{"compound": "Ga4Ni3La", "space_group": "P4/mmm, no. 123", "method": "r2SCAN", "ε2 at 0.5 eV excluding the intraband (Drude) term": 98, "ε2 at 0.75 eV excluding the intraband (Drude) term": 43, "ε2 at 1 eV excluding the intraband (Drude) term": 33, "ε2 at 1.25 eV excluding the intraband (Drude) term": 23, "ε2 at 1.5 eV excluding the intraband (Drude) term": 19, "ε2 at 2 eV excluding the intraband (Drude) term": 15}
{"compound": "KGeO5P", "space_group": "Pna21, no. 33", "method": "r2SCAN", "average net Bader charge per K atom [e]": 0.88, "average net Bader charge per Ge atom [e]": 2.62, "average net Bader charge per P atom [e]": 3.89, "average net Bader charge per O atom [e]": -1.48}
{"compound": "Sn4Sr4O11", "space_group": "Pm, no. 6", "method": "r2SCAN+SOC", "remark": "The undoped crystal's own electrons and holes change the coefficient by 10 μV/K or more up to 10¹⁹ per cm³ at 600 K and up to 10²⁰ at 900 K, and the second set's often at heavier doping and lower temperature too. Those values, of which some even have their sign reversed, hang on the gap, and on giving electrons and holes the same relaxation time. r2SCAN usually makes a gap too narrow. HSE06 gives these bands a gap of 0.64 eV", "Seebeck coefficient S of the undoped material at 300 K along the principal axis of lowest conductivity [μV K⁻¹]": -48, "Seebeck coefficient S of the undoped material at 600 K along the principal axis of lowest conductivity [μV K⁻¹]": -32, "Seebeck coefficient S of the undoped material at 900 K along the principal axis of lowest conductivity [μV K⁻¹]": -36}
{"compound": "Al9Co3Nd2", "space_group": "Cmcm, no. 63", "method": "r2SCAN+DMFT at 600 K with a fixed double counting", "remark": "4f levels left out", "proportion of states on the magnetic ions at the poorer edge of the DMFT band gap, defined as 0 if the gap is absent or set by a broad band [%]": 0.00}
{"compound": "Mg2PbSnSeTe3", "space_group": "Pm, no. 6", "method": "HSE06", "heat of formation [eV/atom]": -0.7}
{"compound": "L1₂-ordered AgPt3", "measured": "volume = 14.83 Å³/atom (diffraction)", "method": "N12-SX", "atomic volume [A^3/atom]": 16}
{"compound": "Cs3Lu2Cl9", "space_group": "R-3c", "method": "r2SCAN+rVV10", "percent change in lattice parameter a per 1% change in volume": 0.31, "percent c-axis strain at 1% volumetric strain": 0.38}
{"compound": "TaPu2Ca3N6", "space_group": "C2/m, no. 12", "method": "HSE06", "calculated minimum direct energy gap [eV]": 0.24}
{"compound": "TiCu2Cs2Se4", "space_group": "P42/mcm, no. 132", "system": "at 300 K", "method": "r2SCAN+rVV10", "frequency ω at which the normalized cumulative κL reaches 50% [cm^-1]": 39, "frequency ω at which the normalized cumulative κL reaches 90% [cm^-1]": 89}
{"compound": "TlIn3F10", "space_group": "Pmma", "system": "holes", "method": "HSE06+SOC", "maximum power factor per unit relaxation time (PF/τ) at 300 K [×10¹⁰ W/(m K² s)]": 10, "maximum power factor per unit relaxation time (PF/τ) at 600 K [×10¹⁰ W/(m K² s)]": 15, "maximum power factor per unit relaxation time (PF/τ) at 900 K [×10¹⁰ W/(m K² s)]": 18}
{"compound": "C15 Ir2Lu", "method": "PBEsol+SOC", "superconducting gap Δ [meV]": 0.21, "relative spread of the superconducting gap [%]": 48, "London penetration length [nm]": 110, "superconducting coherence length [nm]": 130, "γ (with electron-phonon mass enhancement) [mJ/(K² mol of formula units)]": 9.2, "sum of the spin-up and spin-down DOS at the Fermi energy [per eV per atom]": 0.84}
{"compound": "C3FN", "space_group": "P21/m, no. 11", "method": "HSE06+D3", "remark": "without LO-TO splitting", "highest optical phonon frequency at Γ [cm^-1]": 2485}